- Co2CrGa (Fm-3m), double counting: fixed, kelvin: 600: PBEsol+DMFT at 600 K with a fixed double counting magnetic ions' share of the states at the poorer edge of the gap by DMFT, taken as 0 if there is no gap or a wide band sets it 0.00 %
- Ti2PtN (R-3m): DFT-r2SCAN volume 13 Å³/atom
- gold monoiodide (No. 138): SCAN lattice constant a 4.343 Å, lattice constant c 14.156 Å; vs measured: a = 4.35 Å (AuI type, tetragonal)
- SnHg3STe3 (No. 156): DFT-PBEsol density of states within about 0.2 eV of the Fermi level 0.078 states/eV per atom
- barium orthothiosilicate (No. 11), mobile electrons: HSE06 with spin–orbit coupling highest power factor over relaxation time (300 K) 8.2 ×10¹⁰ W/(m K² s), highest power factor over relaxation time (600 K) 22 ×10¹⁰ W/(m K² s), highest power factor over relaxation time (900 K) 35 ×10¹⁰ W/(m K² s)
- Pt9InSn2 (P4/mmm): DFT-r2SCAN interband ε2 (0.5 eV) 11, interband ε2 (0.75 eV) 19, interband ε2 (1 eV) 28, interband ε2 (1.25 eV) 33, interband ε2 (1.5 eV) 40, interband ε2 (2 eV) 45
- CdGa4As4S (No. 160): r2SCAN shifted to the HSE06 gap refractive index at long wavelengths 3.10, electronic permittivity 9.63, refractive index at 589 nm 3.52, birefringence at long wavelengths 0.053, birefringence at 589 nm 0.036, onset of direct absorption at 1 per μm 1.35 eV
- MgLuAg2 (No. 123): PET-OMat-S (machine-learned potential) formation energy -0.3 eV/atom
- elemental selenium (No. 20), mobile electrons: HSE06 with spin–orbit coupling Seebeck coefficient at 300 K (doping 1e+18 per cm³) -553 μV/K, Seebeck coefficient at 300 K (doping 1e+19 per cm³) -358 μV/K, Seebeck coefficient at 300 K (doping 1e+20 per cm³) -191 μV/K, Seebeck coefficient at 300 K (doping 1e+21 per cm³) -85 μV/K
- CH5ClNO3PZn (P21/c): r2SCAN+rVV10 field gradient Vzz (Cl) 9.76 ×10²¹ V/m², field gradient's asymmetry (Cl) 0.14, quadrupole coupling size (Cl) 19.3 MHz, highest NQR line (Cl) 9.67 MHz
- CeRh3B (Pm-3m): DFT (LDA) volume 14 Å³/atom; vs measured: volume = 14.56 Å³/atom (diffraction)
- Au7In2Ga2 (No. 12), P = 15 GPa: DFT-PBEsol calculated band gap 0.0 eV
- C14H14N2O6Sn (C2/c): r2SCAN with spin–orbit coupling valence spin splitting 0.00 meV, valence spin splitting coefficient α 0.00 eV Å, conduction spin splitting 0.00 meV, conduction spin splitting coefficient α 0.00 eV Å
- TbNi3Ga2 (No. 191): DFT-r2SCAN reflectance (450 nm) 46 %, reflectance (550 nm) 60 %, reflectance (633 nm) 64 %, reflectance (650 nm) 63 %
- Hg6S2Se3Te (Pm): Stillinger-Weber (force field) (remark: without LO-TO splitting) highest zone-center phonon frequency 333 cm-1
- Gd2SnI2 (P-3m1), at 300 K: r2SCAN+rVV10 median free path (heat carriers) 33 nm, median speed (heat carriers) 1.4 km/s, median lifetime (heat carriers) 23 ps
- Ca6MgZn (I4/mmm): DFT-r2SCAN absorption of a small sphere in water (400 to 700 nm) 57 μm²/μm³, absorption of a small sphere in water (700 to 1350 nm) 4.8 μm²/μm³
- Sc2S2IBr (No. 25): r2SCAN+rVV10 field gradient Vzz (I) -15.4 ×10²¹ V/m², field gradient's asymmetry (I) 0.13, quadrupole coupling size (I) 256 MHz, highest NQR line (I) 76.7 MHz, field gradient Vzz (Br) -10.5 ×10²¹ V/m², field gradient's asymmetry (Br) 0.47
- NpBr4F (I4/m): r2SCAN+rVV10 shifted to the HSE06 gap refractive index at 589 nm (across c) 2.96, refractive index at 589 nm (along c) 1.84
- TlInBi2S4 (No. 166), (1+1) SL: mBEEF formation energy -0.4 eV/atom
- ZnTe(110)/AgAlTe2(110) heterojunction: r2SCAN+rVV10 (remark: not checked against measurements) valence offset (film less substrate) -0.02 eV, conduction offset (film less substrate) -0.02 eV
- C22H28Br2N4O2PdS2 (No. 2): r2SCAN+rVV10 quadrupole coupling size (S) 30.8 MHz, highest NQR line (S) 15.6 MHz, field gradient Vzz (Br) 39.7 ×10²¹ V/m², field gradient's asymmetry (Br) 0.31, quadrupole coupling size (Br) 297 MHz, highest NQR line (Br) 151 MHz
- amorphous SiOxNy (O:N = 63:37): r2SCAN+rVV10 (remark: a learned potential made the glass) mean Born charge (N) -2.11 e, mean Born charge (O) -1.77 e, mean Born charge (Si) 3.20 e
- Bi4Se3O4 (No. 38), ε_biax = -3.6% in the (010) plane, all other strains zero: DD-RSH-CAM calculated band gap 1.3 eV